With r2SCAN, we obtain for fluorite-type LuH<sub>2</sub> (Fm-3m, No. 225) a wavenumber of the lowest-lying optical phonon at the Brillouin zone centre (negative if imaginary) of 975.6 cm⁻¹, a λ<sub>ep</sub> of 0.335 and a conduction-electron mean free path at 300 K of 10.01 nm. With MACE-MPA-0 (machine-learned potential), we obtain for HfVNbN3 (I4mm) (remark: not the ground state) a wavenumber of the lowest-lying optical phonon at the Brillouin zone centre (negative if imaginary) of 98.37 cm⁻¹. Calculations on MoSi2-type Ti2Pd (I4/mmm) (-1.5% biaxial strain in the (001) plane) with MACE-MPA-0 (machine-learned potential) yield a wavenumber of the lowest-lying optical phonon at the Brillouin zone centre (negative if imaginary) of 150.2 cm⁻¹. With PET-OMat-S (machine-learned potential), we obtain for AuAg<sub>2</sub>Ga intermetallic (P-6m2, No. 187) a wavenumber of the lowest-lying optical phonon at the Brillouin zone centre (negative if imaginary) of 45.87 cm⁻¹. With PBEsol, we obtain for alpha-Ti (P6<sub>3</sub>/mmc, No. 194) (under 6 GPa) a wavenumber of the lowest-lying optical phonon at the Brillouin zone centre (negative if imaginary) of 123.6 cm⁻¹, a ρ<sub>ph</sub>(300 K) in the ab plane of 48.42 μΩ-cm, a phonon-induced electrical resistivity in the c direction at 300 K of 45.20 μΩ-cm, a λ<sub>ep</sub> of 0.650 and a conduction-electron mean free path at 300 K of 2.677 nm. Experiment gives Ti (P63/mmc) at ambient pressure a resistivity of 48 μΩ cm (single crystal, along c, 273 K) and an electron–phonon coupling constant of 0.38 (empirical, from tunnelling, Tc and specific heat). Experiment gives Ti (α, hexagonal close-packed, P63/mmc) at ambient pressure a resistivity of 45.35 μΩ cm (single crystal, in the basal plane, 298 K). With PBEsol, we obtain for perovskite KMgF<sub>3</sub> a wavenumber of the lowest-lying optical phonon at the Brillouin zone centre (negative if imaginary) of 147.5 cm⁻¹, a directionally averaged lattice thermal conductivity κ<sub>L</sub> at 300 K of 6.115 W m-1 K-1 and an orientation-averaged phonon thermal conductivity at 300 K for isotopically pure material of 6.164 W m-1 K-1. In the lab, it shows a thermal conductivity of 10 W/(m K) (295 K). With PET-OMat-S (machine-learned potential), we obtain for lanthanum iron aluminum oxide (La<sub>2</sub>FeAlO<sub>6</sub>) (P4/mmm, No. 123) a wavenumber of the lowest-lying optical phonon at the Brillouin zone centre (negative if imaginary) of 73.51 cm⁻¹. With PBEsol, we obtain for HfSiC<sub>2</sub> (R3m, No. 160) ((0001) plane strained biaxially by +2.4%) a wavenumber of the lowest-lying optical phonon at the Brillouin zone centre (negative if imaginary) of 136.6 cm⁻¹, a directionally averaged lattice thermal conductivity κ<sub>L</sub> at 300 K of 43.44 W m-1 K-1, a κ<sub>ph</sub>(300 K) perpendicular to the c axis of 54.35 W m-1 K-1, a lattice thermal conductivity κ<sub>L</sub> along c at 300 K of 21.61 W m-1 K-1 and an orientation-averaged phonon thermal conductivity at 300 K for isotopically pure material of 45.14 W m-1 K-1. With GFN1-xTB (tight binding), we obtain for niobium titanium nitride (NbTi<sub>3</sub>N<sub>4</sub>) (P4/mmm, No. 123) a wavenumber of the lowest-lying optical phonon at the Brillouin zone centre (negative if imaginary) of 117.8 cm⁻¹. With PBEsol, we obtain for Zn<sub>2</sub>SeTe (P-4m2, No. 115) a wavenumber of the lowest-lying optical phonon at the Brillouin zone centre (negative if imaginary) of 56.75 cm⁻¹, a directionally averaged lattice thermal conductivity κ<sub>L</sub> at 300 K of 12.55 W m-1 K-1, a κ<sub>ph</sub>(300 K) perpendicular to the c axis of 12.90 W m-1 K-1 and an orientation-averaged phonon thermal conductivity at 300 K for isotopically pure material of 13.02 W m-1 K-1. With PBEsol, we obtain for MgAl<sub>2</sub>O<sub>4</sub> spinel (Fd-3m, No. 227) (under 3 GPa) a wavenumber of the lowest-lying optical phonon at the Brillouin zone centre (negative if imaginary) of 254.7 cm⁻¹, a directionally averaged lattice thermal conductivity κ<sub>L</sub> at 300 K of 37.80 W m-1 K-1 and an orientation-averaged phonon thermal conductivity at 300 K for isotopically pure material of 38.28 W m-1 K-1. In the lab, MgAl2O4 (spinel, Fd-3m) at ambient pressure shows a thermal conductivity of 0.15 W/(cm K) (single crystal, 298 K). With PBEsol, we obtain for TaZr2NbN4 (P-6m2) a wavenumber of the lowest-lying optical phonon at the Brillouin zone centre (negative if imaginary) of 97.23 cm⁻¹, a ρ<sub>ph</sub>(300 K) in the ab plane of 31.86 μΩ-cm, a phonon-induced electrical resistivity in the c direction at 300 K of 16.83 μΩ-cm, a λ<sub>ep</sub> of 0.430 and a conduction-electron mean free path at 300 K of 6.011 nm. Calculations on AlB2-type MgB<sub>2</sub> (P6/mmm, No. 191) with PET-OMat-S (machine-learned potential) yield a wavenumber of the lowest-lying optical phonon at the Brillouin zone centre (negative if imaginary) of 325.7 cm⁻¹. With SevenNet-l3i5 (machine-learned potential), we obtain for D022 TiAl<sub>3</sub> ((001) plane strained biaxially by +1.5%) a wavenumber of the lowest-lying optical phonon at the Brillouin zone centre (negative if imaginary) of 175.5 cm⁻¹. Calculations on TiSiC<sub>2</sub> (P-4m2, No. 115) with PBEsol yield a wavenumber of the lowest-lying optical phonon at the Brillouin zone centre (negative if imaginary) of 254.7 cm⁻¹, a directionally averaged lattice thermal conductivity κ<sub>L</sub> at 300 K of 80.46 W m-1 K-1, a κ<sub>ph</sub>(300 K) perpendicular to the c axis of 95.45 W m-1 K-1, a lattice thermal conductivity κ<sub>L</sub> along c at 300 K of 50.47 W m-1 K-1 and an orientation-averaged phonon thermal conductivity at 300 K for isotopically pure material of 87.22 W m-1 K-1. With PBEsol, we obtain for half-Heusler TiPdSn (F-43m, No. 216) a wavenumber of the lowest-lying optical phonon at the Brillouin zone centre (negative if imaginary) of 193.5 cm⁻¹, a directionally averaged lattice thermal conductivity κ<sub>L</sub> at 300 K of 16.52 W m-1 K-1 and an orientation-averaged phonon thermal conductivity at 300 K for isotopically pure material of 17.21 W m-1 K-1. With rev-vdW-DF2, we obtain for WMoSe3Te (P3m1) (+0.8% biaxial strain in the (0001) plane) a wavenumber of the lowest-lying optical phonon at the Brillouin zone centre (negative if imaginary) of 24.80 cm⁻¹. Calculations on AgHF<sub>2</sub> (R-3m, No. 166) with PBE yield a wavenumber of the lowest-lying optical phonon at the Brillouin zone centre (negative if imaginary) of 101.3 cm⁻¹, an average high-frequency dielectric constant of 2.333 and an isotropically averaged refractive index n(λ → ∞) of 1.527. Calculations on fluorite-type PtAl2 (Fm-3m) (at 3 GPa) with r2SCAN yield a wavenumber of the lowest-lying optical phonon at the Brillouin zone centre (negative if imaginary) of 248.6 cm⁻¹, a λ<sub>ep</sub> of 0.426 and a conduction-electron mean free path at 300 K of 13.51 nm. With PBEsol, we obtain for sodium mercury oxide (Na<sub>2</sub>HgO<sub>2</sub>) (I4/mmm, No. 139) (under 7.5 GPa) a wavenumber of the lowest-lying optical phonon at the Brillouin zone centre (negative if imaginary) of 102.4 cm⁻¹ and a κ<sub>ph</sub>(300 K) perpendicular to the c axis of 11.45 W m-1 K-1. Calculations on antiperovskite Ti<sub>3</sub>AlN (uniaxial [110] strain of +3%, laterally clamped) with LDA yield a wavenumber of the lowest-lying optical phonon at the Brillouin zone centre (negative if imaginary) of 167.9 cm⁻¹. Calculations on Al<sub>4</sub>PAs<sub>2</sub>Sb (Pm, No. 6) ((010) plane strained biaxially by -2.25%) with PET-OMAD-S (machine-learned potential) yield a wavenumber of the lowest-lying optical phonon at the Brillouin zone centre (negative if imaginary) of 50.71 cm⁻¹. With MACE-MPA-0 (machine-learned potential), we obtain for fluorite-type CoSi2 (Fm-3m) a wavenumber of the lowest-lying optical phonon at the Brillouin zone centre (negative if imaginary) of 314.4 cm⁻¹. Calculations on hafnium tantalum carbide (HfTa<sub>3</sub>C<sub>4</sub>) (P4/mmm, No. 123) with PET-MAD-S 1.6 (machine-learned potential) yield a wavenumber of the lowest-lying optical phonon at the Brillouin zone centre (negative if imaginary) of 71.89 cm⁻¹. Calculations on NiAs-type SnCu (under 2 GPa) with SevenNet-l3i5 (machine-learned potential) yield a wavenumber of the lowest-lying optical phonon at the Brillouin zone centre (negative if imaginary) of 98.42 cm⁻¹. Calculations on Cd2SnSSe2 (I4mm) with PET-OMat-S (machine-learned potential) yield a wavenumber of the lowest-lying optical phonon at the Brillouin zone centre (negative if imaginary) of -35.29 cm⁻¹. With r2SCAN, we obtain for B2 RuGa (Pm-3m, No. 221) ((110) plane strained biaxially by +2%) a wavenumber of the lowest-lying optical phonon at the Brillouin zone centre (negative if imaginary) of 185.3 cm⁻¹, a λ<sub>ep</sub> of 0.646 and a conduction-electron mean free path at 300 K of 4.708 nm. Calculations on Na<sub>2</sub>V<sub>2</sub>O<sub>3</sub>S<sub>3</sub> (R3m, No. 160) with SevenNet-l3i5 (machine-learned potential) yield a wavenumber of the lowest-lying optical phonon at the Brillouin zone centre (negative if imaginary) of -138.3 cm⁻¹. With PET-OMAD-S (machine-learned potential), we obtain for Heusler LiPd<sub>2</sub>Ge a wavenumber of the lowest-lying optical phonon at the Brillouin zone centre (negative if imaginary) of 132.6 cm⁻¹. Calculations on WSeTe (P6<sub>3</sub>mc, No. 186) (+1% strain applied along the [11-20] axis) with PBE+D3(BJ) yield a wavenumber of the lowest-lying optical phonon at the Brillouin zone centre (negative if imaginary) of 27.11 cm⁻¹. Calculations on hcp Mg with r2SCAN yield a wavenumber of the lowest-lying optical phonon at the Brillouin zone centre (negative if imaginary) of 133.7 cm⁻¹, a ρ<sub>ph</sub>(300 K) in the ab plane of 4.390 μΩ-cm, a phonon-induced electrical resistivity in the c direction at 300 K of 3.725 μΩ-cm and a conduction-electron mean free path at 300 K of 26.91 nm. Experiment gives Mg (P63/mmc) a resistivity of 4.5 μΩ cm (hexagonal, single crystal, in the basal plane, 298 K) and a resistivity of 3.8 μΩ cm (single crystal, along c, 293 K). Calculations on ZrGeC<sub>2</sub> (R3m, No. 160) with MACE-MPA-0 (machine-learned potential) yield a wavenumber of the lowest-lying optical phonon at the Brillouin zone centre (negative if imaginary) of 15.96 cm⁻¹.